{"compound": "Pb3(AsO4)2", "space_group": "R-3m, No. 166", "method": "HSE", "theoretical direct band gap [eV]": 4.40}
{"compound": "Sc3CoNi2Sb3", "space_group": "I-4m2, No. 119", "method": "r²SCAN", "D_calc [g/cm³]": 6.65, "energy relative to competing phases [meV/atom]": 39, "cohesive energy Ec [eV atom⁻¹]": 4.62, "density of states at the Fermi energy [per eV per atom]": 0.37}
{"compound": "ZnLa", "space_group": "Pm-3m, No. 221", "method": "r²SCAN", "N(E) within ~0.2 eV of EF [states/eV per atom]": 0.992, "average Fermi velocity [10⁵ m/s]": 4.012, "G_Hill [GPa]": 27.25, "Young's modulus (Voigt–Reuss–Hill average) [GPa]": 68.92, "elastic stiffness c11 [GPa]": 71.93, "elastic stiffness c12 [GPa]": 37.20}
{"compound": "LiCaLaCl6", "space_group": "P3, No. 143", "method": "r²SCAN+rVV10", "lowest zone-center optical phonon frequency [cm⁻¹]": 91, "max. Gamma-point phonon frequency (incl. LO/TO splitting) [cm⁻¹]": 294, "mean wavenumber of the polar vibrational modes [cm⁻¹]": 137}
{"compound": "NaCl-type YS", "system": "at 1 GPa", "method": "GGA-PBEsol", "cell volume per atom [Å³ per atom]": 20.1, "experiment": "YS (Fm-3m) at ambient pressure: volume = 20.65 Å³/atom (diffraction)"}
{"compound": "La2Co3", "space_group": "Cmce, No. 64", "system": "-1% isotropic strain within the (001) plane", "method": "GGA-PBEsol", "theoretical band gap [eV]": 0.00}
{"compound": "TlAuO2", "space_group": "Cmcm", "method": "r²SCAN", "cell volume per atom [Å³ per atom]": 19.1}
{"compound": "Ca3V2O8", "space_group": "C2/m, No. 12", "method": "r²SCAN", "remark": "without LO-TO splitting", "highest-frequency Γ mode without LO–TO splitting [cm⁻¹]": 932}
{"compound": "ordered InTe0.25Se0.625S0.125", "space_group": "Pm, No. 6", "system": "sheet, 2 layers thick", "method": "MACE-MPA-0+D3(BJ) (machine-learned potential)", "cleavage energy Ecl [J m⁻²]": 0.30}
{"compound": "CuAu-ordered Ga2AsSb", "space_group": "P-4m2", "method": "PBE0", "theoretical lowest direct band-gap energy E_dir [eV]": 1.329, "experiment": "GaAs0.5Sb0.5 (alloy, F-43m): band gap = 0.81 eV"}
{"compound": "Ga2ICl7", "space_group": "C2", "method": "r²SCAN+D4", "cell volume per atom [Å³ per atom]": 31.7}
{"compound": "RhIrBeAl", "space_group": "I4/mmm, No. 139", "method": "r²SCAN", "D_calc [g/cm³]": 11.36, "cohesive energy Ec [eV atom⁻¹]": 5.86, "density of states at the Fermi energy [per eV per atom]": 0.21}
{"compound": "KBe2(BO3)F2", "space_group": "R32, No. 155", "method": "r²SCAN", "r2SCAN high-frequency relative permittivity": 2.15}
{"compound": "ErB2C2", "space_group": "P4/mbm", "method": "r²SCAN", "ΔHf [eV atom⁻¹]": -0.55}
{"compound": "ceria (CeO2)", "space_group": "Fm-3m, No. 225", "method": "r²SCAN", "lowest optical phonon frequency at Γ (imaginary shown as negative) [cm⁻¹]": 270.9}
{"compound": "Li4AuAs2", "space_group": "C2/m, No. 12", "method": "r²SCAN", "cell volume per atom [Å³ per atom]": 16.3}